TbInF$_{6}$ (Fm-3m, no. 225) by r2SCAN meta-GGA → cell volume per atom 19.3 Å³ per atom
YVO$_{4}$ (I4$_{1}$/amd, no. 141) by DFT (PBE) → cell volume per atom 13.6 Å³ per atom; vs experimental value: volume 13.28 Å³/atom (diffraction)
Hf$_{2}$TiCN$_{2}$ (P-3m1, no. 164) by DFT (PBEsol) → cell volume per atom 11.0 Å³ per atom
CSi3 (R3m) by DFT (PBEsol) → cell volume per atom 14.1 Å³ per atom
Ta$_{3}$Ru$_{5}$B$_{2}$ (P4/mbm, no. 127) by r2SCAN meta-GGA → cell volume per atom 13.2 Å³ per atom
Sn2STe (R-3m) by PET-OMAD-S (machine-learned potential) → cell volume per atom 27.1 Å³ per atom
Th$_{3}$Ir$_{4}$Si$_{4}$ (Immm, no. 71) by r2SCAN meta-GGA → cell volume per atom 19.1 Å³ per atom
RbNbF$_{6}$ (R-3, no. 148) by r2SCAN meta-GGA → cell volume per atom 16.2 Å³ per atom